DFT results

Within r²SCAN, TaCoIr (space group P63/mmc) is found to have a mean atomic volume of 14 Å^3/atom.
tetragonal CaMgF4 (space group P4/nbm) was studied in r²SCAN, where its mean atomic volume equals 12 Å^3/atom.
zabuyelite (Li2CO3) (space group C2/c) was studied in LDA, where its mean atomic volume equals 9 Å^3/atom. As measured, it has a volume of 9.74 Å³/atom (diffraction).
Within r²SCAN, ThRu2Ge2 (space group I4/mmm) is found to have a mean atomic volume of 18 Å^3/atom.
monoclinic ordered HgGeP1.5As0.5 (space group C2) was studied in LDA, where its mean atomic volume equals 23 Å^3/atom.
Within rev-vdW-DF2, tetragonal Ag4Pd4Ge (space group I4/mmm) is found to have a mean atomic volume of 16 Å^3/atom.
Within PBEsol, orthorhombic Sc3RhGaAl2Sn2 (space group Amm2) is found to have a mean atomic volume of 19 Å^3/atom.
Within r2SCAN+rVV10, orthorhombic CdGaON (space group Pca21) is found to have a mean atomic volume of 13 Å^3/atom.
Within PET-OMat-S (machine-learned potential), monoclinic Cs2BiSbTe4 (space group Pm) (superlattice period 1 + 1) is found to have a mean atomic volume of 41 Å^3/atom.
tetragonal ordered Mg0.25Zn0.75Se (space group I-42m) was studied in r2SCAN+rVV10, where its mean atomic volume equals 23 Å^3/atom.
Within r2SCAN+rVV10, orthorhombic SnTe (space group Pnma) is found to have a mean atomic volume of 32 Å^3/atom. In the lab, SnTe (Fm-3m) shows a volume of 31.55 Å³/atom (diffraction).
Within PBEsol, orthorhombic IrPTe (space group Pmn21) is found to have a mean atomic volume of 19 Å^3/atom.
monoclinic MgV2O6 (space group C2/m) ((010) biaxial strain, ε = -1.6%) was studied in PBEsol, where its mean atomic volume equals 13 Å^3/atom. Measurements on unstrained MgV2O6 (C2/m) find a volume of 11.28 Å³/atom (diffraction).
tetragonal La3Ni2B2N3 (space group I4/mmm) was studied in r²SCAN, where its mean atomic volume equals 14 Å^3/atom. When La3Ni2B2N3 (I4/mmm) is measured, the volume is 14.38 Å³/atom (diffraction).
Within r2SCAN+rVV10, NbZrPt2S8 (space group C2/m) is found to have a mean atomic volume of 20 Å^3/atom.
Within r²SCAN, tetragonal CaAuGa6 (space group P4/mmm) ((001) biaxial strain, ε = +3%) is found to have a mean atomic volume of 20 Å^3/atom.
Within r2SCAN+rVV10, C15H15NO5 (space group P-1) is found to have a mean atomic volume of 9 Å^3/atom.
Within r2SCAN+rVV10, trigonal Re3MoSe2Te6 (space group P3m1) is found to have a mean atomic volume of 25 Å^3/atom.
triclinic ordered In0.2Al0.8As0.2P0.2Sb0.6 (space group P1) was studied in PET-OMAD-S+D3(BJ) (machine-learned potential), where its mean atomic volume equals 26 Å^3/atom.
Within r²SCAN, primitive tetragonal YRh4B4 is found to have a mean atomic volume of 12 Å^3/atom. In experiments on it, the volume is 11.59 Å³/atom (diffraction).
orthorhombic RuCo4Si5 (space group Cmmm) was studied in PBEsol, where its mean atomic volume equals 11 Å^3/atom.
monoclinic V2Se3 (space group C2/c) was studied in r²SCAN, where its mean atomic volume equals 20 Å^3/atom.
Within PBEsol, tetragonal PtRhNiAl3 (space group P4mm) (uniaxial strain ε = -2.4% along [110]) is found to have a mean atomic volume of 13 Å^3/atom.
ScUSe3 (space group Cmcm) was studied in r²SCAN, where its mean atomic volume equals 24 Å^3/atom.